First-principles data

r2SCAN run on BiCu6S6 in Cm finished: cell volume per atom = 18 Å3/atom
HSE06+D3 run on Mg₃Cs₄As₂S₂ in P2 finished: cell volume per atom = 30 Å3/atom
SCAN+rVV10 run on NbBTe in R3̄m finished: cell volume per atom = 17 Å3/atom
r2SCAN+rVV10 run on C₁₆H₁₆O₇ in Fdd2 finished: cell volume per atom = 9 Å3/atom
PBEsol run on OsSi₄P₄ in P1, under uniaxial strain of +3% in the [010] direction finished: cell volume per atom = 17 Å3/atom
r2SCAN+rVV10 run on CeTlRbCl₆ in P3̄1c finished: cell volume per atom = 34 Å3/atom
HSE06 run on Cu₄AgLi₅ in Cmmm finished: cell volume per atom = 14 Å3/atom
BLYP run on CuW in Pmma finished: cell volume per atom = 15 Å3/atom
r2SCAN run on perovskite ZrCaS₃ in Pnma finished: cell volume per atom = 22 Å3/atom
LDA run on BiAuTe in C2/c (remark: doubtful: it relaxed to a cell whose proportions differ from the given one's by over 8%) finished: cell volume per atom = 27 Å3/atom
MACE-MPA-0 (machine-learned potential) run on ordered GaP₀.₅Sb₀.₅ in R3m, (0001) biaxial strain, ε = -2.4% finished: cell volume per atom = 24 Å3/atom
r2SCAN+U run on CuHoO₃ in Pnma finished: cell volume per atom = 12 Å3/atom
rVV10 run on MoNbHf₄Se₆Te₆ in P1 finished: cell volume per atom = 28 Å3/atom
r2SCAN run on Cd₃SiO₅ in P4/nmm finished: cell volume per atom = 13 Å3/atom
r2SCAN+U run on NiW3(PO4)6 in P1 finished: cell volume per atom = 14 Å3/atom
r2SCAN+rVV10 run on PtSnZrS₆ in Cm finished: cell volume per atom = 21 Å3/atom
r2SCAN run on GaBiO₃ in Pmc2₁ finished: cell volume per atom = 13 Å3/atom
r2SCAN run on Au₂PbS₄ in I4₁/a finished: cell volume per atom = 22 Å3/atom
r2SCAN run on GaY₄N₅ in Cmcm finished: cell volume per atom = 14 Å3/atom
HSE06 run on MgCd3Se3Te in Amm2 finished: cell volume per atom = 30 Å3/atom
r2SCAN run on Fe4Co3 in C2/m finished: cell volume per atom = 11 Å3/atom
mBEEF run on AlCuScLi in F4̄3m finished: cell volume per atom = 15 Å3/atom
r2SCAN run on Nb2CrRu in Fm-3m finished: cell volume per atom = 15 Å3/atom
PBE+U run on MnKCs₂F₆ in Fm3̄m finished: cell volume per atom = 20 Å3/atom
r2SCAN run on Ir₄Si₃ in P3̄m1 finished: cell volume per atom = 14 Å3/atom
SG4 run on Nb₄Al in C2/m finished: cell volume per atom = 17 Å3/atom
r2SCAN run on ScLaSr₂O₅ in P2₁2₁2 finished: cell volume per atom = 15 Å3/atom
PBEsol run on Cu2SnTe3 in Cmc21, -1% biaxial strain in the (001) plane finished: cell volume per atom = 28 Å3/atom
r2SCAN run on RbBi₂SeO₃F₅ in P2₁/c finished: cell volume per atom = 16 Å3/atom; vs measured: RbBi2SeO3F5 (P-1): volume 15.81 Å³/atom (293 K, diffraction)
r2SCANh run on SnSr₂₄Ge₇O₄₀ in Imm2 finished: cell volume per atom = 15 Å3/atom
r2SCAN+rVV10 run on C₁₀H₁₂BrNO₃ in P2₁ finished: cell volume per atom = 10 Å3/atom
r2SCAN+U run on CuCdZnF6 in C2/c finished: cell volume per atom = 13 Å3/atom